{"formula": "aluminum tantalate (AlTaO4)", "sg": "C2/m", "measured": "heat capacity 97.08 J/(mol K) (polycrystal, 273 K, DSC)", "xc": "r2SCAN, quasi-harmonic to first order, at constant pressure, with the electrons' part, if any", "constant-pressure heat capacity C_p at 300 K computed with the r2SCAN functional [J/(mol K)]": 105.6}
{"formula": "LuCrB4", "sg": "Pbam", "xc": "r2SCAN, quasi-harmonic to first order, at constant pressure, with the electrons' part, if any", "constant-pressure heat capacity C_p at 300 K computed with the r2SCAN functional [J/(mol K)]": 95.4}